Simulation summary

r²SCAN gives YZnPO (space group R-3m) an energy of formation of -2.12 eV/atom.

HSE06+D3 gives cesium lead iodide (CsPbI<sub>3</sub>) (space group Pnma) an energy of formation of -1.15 eV/atom. As measured, it has a formation enthalpy of -538.9 kJ/mol (solution calorimetry in DMSO).

r²SCAN gives BaAgGa (space group P213) an energy of formation of -0.39 eV/atom.

PBEsol predicts that NbIrCo<sub>2</sub> (space group Amm2) has an energy of formation of -0.31 eV/atom.

r²SCAN gives Ti<sub>2</sub>GaSi (space group I4<sub>1</sub>md) an energy of formation of -0.64 eV/atom.

r²SCAN gives VMnCoGa (space group F-43m) an energy of formation of -0.19 eV/atom.

r2SCAN+rVV10 predicts that ZrTeS<sub>4</sub> (space group C2/m) has an energy of formation of -0.85 eV/atom.

r2SCAN+rVV10 predicts that ZrAuGa (space group P-6m2) has an energy of formation of -0.68 eV/atom.